Simulation summary

formula & space group & case & theory & remark & result & experiment \\
\hline
interface of β-In0.25Al0.75GaO3 with β-Ga1.5Al0.5O3 (substrate: β-Ga1.5Al0.5O3(010)) & - & - & a dielectric-dependent hybrid+SOC & this method failed a lab check: barrier for holes & barrier height for holes going from β-In0.25Al0.75GaO3 to β-Ga1.5Al0.5O3 -0.004 eV & - \\
CaNi4Sb2 & I4/mcm & (100) surface & RPBE & - & H adsorption energy (RPBE) -0.30 eV; S adsorption energy (RPBE) -1.31 eV; difference in energy of adsorption (H minus S) at the GGA-RPBE level 1.01 eV & - \\
TiRuZn$_4$ & F$\bar{4}$3m & - & DFT-r2SCAN & - & E$_{hull}$ 10 meV/atom; cohesion energy 3.11 eV per atom; theoretical density 8.38 g/cm3 & - \\
SrAgBiTe$_3$ & P2$_1$/m & - & r²SCAN+rVV10 & - & shear modulus 18.1 GPa; Young's modulus 46.8 GPa; Poisson's ratio ν 0.29; theoretical density 6.74 g/cm3; bulk modulus under hydrostatic loading 35.8 GPa; universal anisotropy 1.0 & - \\
Hf2W2C3 & C2/m & - & DFT-r2SCAN & - & interband ε$_2$ at 3 eV 16; interband ε$_2$ at 5 eV 10 & - \\
RbOH·H$_2$O & Cmc2$_1$ & F$_{\mathrm{O}}$ defect, 4a (0, 0.16, 0.49) & DFT-HSE06 & - & (+1/-1) transition level above the valence band 4.21 eV; (+1/-1) transition level below the conduction band 1.93 eV & - \\
MgBeSn2P4 & I-4 & - & DFT-HSE06 & - & magnetization M 0.00 μB per atom & - \\
Ra$_2$La$_2$Mn$_4$O$_{11}$ & Cmmm & - & r²SCAN+U & - & m$_h$* (∥ a) 0.30 m₀; hole mass parallel to the c-axis 4.6 m₀ & - \\
AuBiS$_2$ & R$\bar{3}$m & - & DFT (LDA) & - & minimum optical phonon frequency ω$_{min}$ at the Γ point (imaginary modes negative) 44.62 cm^-1 & - \\
Y$_6$SbS$_4$ & Cmcm & - & DFT-r2SCAN & - & 400–700 nm absorption cross section per volume of a sphere in water in the small-particle limit 33 μm²/μm³; 700–1350 nm absorption cross section per volume of a sphere in water in the small-particle limit 7.7 μm²/μm³ & - \\
In$_3$Al$_5$Sb$_7$As & R3m & - & PET-MAD-S 1.6+D3(BJ) (machine-learned potential) & - & isotropic shear modulus μ (Hill approximation) 24.18 GPa; Young's modulus E in the Hill approximation 62.59 GPa; C$_{11}$ 86.49 GPa; C$_{12}$ 34.02 GPa; C$_{13}$ 29.19 GPa; C$_{33}$ 99.61 GPa & - \\
wakefieldite-(Nd) (neodymium vanadate) & - & - & DFT-r2SCAN & - & average on-site harmonic force constant for neodymium 213 N/m; average on-site harmonic force constant for vanadium 812 N/m; average on-site harmonic force constant for oxygen 237 N/m & - \\
Li$_2$VO$_2$Cl & C2/m & temperature: 300 & r²SCAN+U & - & Γ$_{4ph}$/Γ$_{total}$ of heat-carrying phonons at 300 K (r2SCAN+U, BTE) 12.6 %; r2SCAN+U BTE phonon MFP at 50% thermal conductivity accumulation at 300 K 5.8 nm & - \\
szomolnokite (FeSO4·H2O) & C2/c & - & PBE+U & - & bulk modulus 45 GPa & bulk modulus 45 GPa (high-pressure diffraction) \\
orthorhombic NiSi(111)/tetragonal Bi$_2$O$_2$Se(101) interface, coincidence cell 2 & - & - & r²SCAN+rVV10 & this method failed a lab check: work of separation & W$_{sep}$ 1.24 J m-2 & - \\
Cs2SrHgBi2 & Pmc21 & - & DFT-r2SCAN & - & magnetization M 0.00 μB per atom & - \\